First-principles data

compound; space group; system; theory; remark; mean electron effective mass [electron masses]; expt.
antifluorite Rb2S; Fm-3m; +0.8% biaxial strain in the (001) plane; GGA-PBE; -; 0.34; -
antifluorite disodium oxide; -; -3% uniaxial strain along [001], other dimensions held; GGA-PBEsol; -; 0.32; -
rutile SnO2; P42/mnm; -1.5% biaxial strain in the (001) plane; AM05; -; 0.19; unstrained SnO2 (P42/mnm): electron mass = 0.3 m_e (density-of-states)
h-boron nitride; -; +1.2% biaxial strain in the (0001) plane; r²SCAN; -; 0.54; -
AlB2N2P; I-4m2, #119; -1.2% uniaxial strain along [100]; DFT-LDA; -; 0.32; -
hexagonal diamond Si; P63/mmc; at 4 GPa; SCC-DFTB (tight binding); -; 0.13; Si (Fd-3m) at ambient pressure: electron mass = 0.26 mₑ (a conductivity mass)
ZnWO4; P2/c; -; r²SCAN; -; 1.54; -
GaAlN2; R3m; -1.6% biaxial strain in the (0001) plane; GGA-PBE; -; 0.23; -
Cs2IrTlH6; Fm-3m, #225; -; r²SCAN; -; 0.54; -
indium(III) phosphide; -; +3% uniaxial strain along [001], other dimensions held; GGA-PBEsol; -; 0.03; unstrained InP (zincblende, F-43m): electron mass = 0.08 m_e (298 K)
CaMg2Sb2; P-3m1, #164; -; WC; -; 0.30; -
MgTe; F-43m; -; GGA-PBE; -; 0.17; -
ScGaAlN3; I4mm; +1.5% shear strain between [110] and [001]; SCAN; doubtful; 0.31; -
ScAgO2; P63/mmc, #194; -; DFT-LDA; -; 0.59; -
NaAsCO; R3m; -; DFT-LDA; -; 0.59; -
CdNiO2; Fd-3m; -; r2SCAN+U; -; 0.23; -
ordered NaGa0.5Al0.5O2; P-3m1, #164; -; GGA-PBE; -; 0.28; -
Si17N21; C2/m, #12; -; r²SCAN; -; 1.00; -
Cs2ReI6; Fm-3m, #225; -; r2SCAN+rVV10; -; 1.26; -
MgZn2S3; I-4m2, #119; -; MS2; -; 0.22; -
zinc-blende SiGe; F-43m; at 0.5 GPa; GGA-PBEsol; -; 0.27; -
B1 barium telluride; -; -; DFT-LDA; -; 0.34; -
silver hydrosulfide; R3m, #160; -; r2SCAN+rVV10; -; 0.19; -
3R-silver indium oxide; -; -0.5% biaxial strain in the (0001) plane; SCAN; -; 0.32; -